Simulation summary

* Ba8Ag3Au2 in Cmmm: r2SCAN magnetic moment per atom 0.04 Bohr magnetons per atom
* Sc3RuZn2 in P4/mmm, (001) surface, ending in Zn over Sc and Zn and, on the other side, ending in Sc over Ru: r2SCAN mean specific surface energy 1.36 J/m², directionally averaged mean tensile surface stress f 1.9 N/m
* Mg3Nb2O8 in C2/m, at 600 K: r2SCAN cubic anharmonic force as a percentage of the harmonic force at classical thermal displacements 21, percent 4-phonon contribution to τ⁻¹ of heat-carrying phonons 6, coherences' conductivity κC as a percentage of total lattice thermal conductivity 13
* ordered In0.25Al0.75As0.25P0.75 in R3m, No. 160: PBEsol E_f -0.43 eV atom⁻¹
* Ga5Al in P21/m: r2SCAN ε″ (interband, 3 eV) 12, ε″ (interband, 5 eV) 1.7
* Sr2Ta2O7 in Cmc21: r2SCAN volume per atom 14.0 Å³/atom; vs experimental value: volume = 13.84 Å³/atom (diffraction)
* PrRuSi2 in P21/m, No. 11: r2SCAN ε″ (interband, 0.5 eV) 34, ε″ (interband, 0.75 eV) 29, ε″ (interband, 1 eV) 17, ε″ (interband, 1.25 eV) 17, ε″ (interband, 1.5 eV) 16, ε″ (interband, 2 eV) 14
* GaLi2Mg in Fm-3m, No. 225: PET-OMAD-S (machine-learned potential) (remark: without LO-TO splitting) highest phonon wavenumber at q = 0 (without LO–TO splitting) 352 cm-1
* chalcophanite (ZnMn3O7·3H2O): r2SCAN+U+rVV10 formation energy relative to the convex hull 0.0 meV atom⁻¹, ρ 3.94 g/cm^3; vs experimental value: density = 4 g/cm³ (chalcophanite)
* AgMgVO4 in Pnma, Sr on Ag's site: r2SCAN with HSE06 band edges (remark: further charges may be stable) number of unpaired spins in charge state +1 0.00, number of unpaired spins in charge state 0 1
* BiS3Y in P21/m, No. 11: r2SCAN+rVV10 bulk-to-shear modulus ratio 1.87, longitudinal sound velocity vL 3.46 km/s, transverse elastic wave velocity vt 1.93 km/s, average sound speed v_avg 2.15 km/s, TD 217 K, minimum phonon thermal conductivity 0.47 W/(m·K)
* La2Mg in I4/mmm, No. 139: r2SCAN number of 5d electrons per lanthanum atom in filled states 2.5, occupied La 5d band center relative to the Fermi level -1.00 eV, number of 4f electrons per lanthanum atom in filled states 0.1, occupied La 4f band center relative to the Fermi level -0.63 eV
* Na3Mg2TcO6 in C2/m: r2SCAN CB effective mass me* at 3° from the a* direction 5.3 m_0, conduction-band effective mass along b 6.4 m_0, effective mass mn* for electrons 3° away from the c axis 9.2 m_0
* rock-salt MgS, vacant Mg site (VMg), growth conditions most conducive to defect formation: r2SCAN with HSE06 band edges defect formation energy of the +3 charge state for EF at the valence band edge 1.03 eV, defect formation energy of the +2 charge state for EF at the valence band edge 1.05 eV, defect formation energy of the 0 charge state for EF at the valence band edge 2.71 eV, defect formation energy of the -1 charge state for EF at the valence band edge 3.09 eV, defect formation energy of the -2 charge state for EF at the valence band edge 4.11 eV
* Ba3Pd3Zn8 in Immm, No. 71: r2SCAN average Bader charge of Ba 1.20 e, average Bader charge of Pd -0.77 e, average Bader charge of Zn -0.16 e
* AlAsO3 in R-3, electrons: HSE06 + SOC thermopower S with 1e+18 carriers/cm³ at 600 K -751 μV K⁻¹, thermopower S with 1e+19 carriers/cm³ at 600 K -552 μV K⁻¹, thermopower S with 1e+20 carriers/cm³ at 600 K -354 μV K⁻¹, thermopower S with 1e+21 carriers/cm³ at 600 K -158 μV K⁻¹